Computed values

1. K2PdBr4 (space group P4/mmm), uniaxial strain ∥ [001]: +1%: PBEsol lowest zone-centre optic mode frequency (negative when imaginary) 45.82 cm⁻¹
2. NO3Br (space group P2_1/m): HSE06 theoretical minimum direct band gap 4.12 eV
3. ZrSi2N3 (space group P-3m1): PBEsol DOS near EF (about ±0.2 eV) 0.253 states/eV per atom, modulus of rigidity (Hill average) 165.4 GPa, Young's modulus E in the Hill approximation 406.1 GPa, C11 519.4 GPa, C12 202.3 GPa, C13 89.09 GPa
4. Au2In3 (space group P-3m1): r2SCAN crystal density 10.55 g cm⁻³, decomposition energy ΔEd (compound minus competing phases) 69 meV atom⁻¹, cohesive energy Ec 3.04 eV atom⁻¹, DOS at EF 0.34 per eV per atom
5. Y2Cu17 (space group R-3m): r2SCAN crystal density 8.20 g cm⁻³, cohesive energy Ec 4.03 eV atom⁻¹, DOS at EF 0.44 per eV per atom
6. Na3Nb5O10 (space group Amm2): r2SCAN crystal density 5.14 g cm⁻³, cohesive energy Ec 6.10 eV atom⁻¹, DOS at EF 0.30 per eV per atom
7. ZrPH (space group F-43m): r2SCAN crystal density 5.26 g cm⁻³, cohesive energy Ec 4.31 eV atom⁻¹, DOS at EF 0.383 per eV per atom
8. wolframite-type GaTaO4 (space group P2/c), temperature: 300: Boltzmann equation in PET-MAD, on a structure that the potential relaxed and DFT didn't coherence (tunnelling) conductivity normalised to total κL at 300 K (BTE, MLIP force constants) 5 %, fraction of the scattering of heat-carrying phonons arising from four-phonon (4ph) processes at 300 K in a Boltzmann transport calculation with a machine learning interatomic potential (MLIP) 4 %, phonon MFP at 50% of cumulative κL at 300 K from the Boltzmann transport equation with an MLIP 30.4 nm
9. KHfIO6 (space group P4/nmm): r2SCAN formation energy -1.74 eV atom⁻¹
10. Al2BP3O12 (space group C2): r2SCAN clamped-ion dielectric permittivity ε(∞) 2.26, lowest Γ-point optical vibrational wavenumber 54 cm⁻¹, frequency of the highest optical mode at the Γ point (LO–TO splitting included) 1248 cm⁻¹
11. Hg3Te2Cl2 (space group I2_13): r²SCAN+rVV10 atomic volume 28.8 Å3/atom; vs experiment: volume = 29.01 Å³/atom (diffraction)
12. Sc2Ir5GaB2 (space group P4/mbm): r2SCAN theoretical energy gap 0.00 eV
13. LuOBr (space group P4/nmm): GW (G0W0@r²SCAN) theoretical energy gap 6.42 eV
14. BaTa2O6 (space group P4/mmm): HSE06 theoretical minimum direct band gap 4.02 eV; vs experiment: BaTa2O6 (tetragonal, P4/mbm): band gap = 3.8 eV
15. Rb3Pd2H5 (space group Immm): r²SCAN+rVV10 net magnetization 0.00 Bohr magnetons per atom
16. Al4As3Sb (space group P3m1): PBEsol incompressibility 66 GPa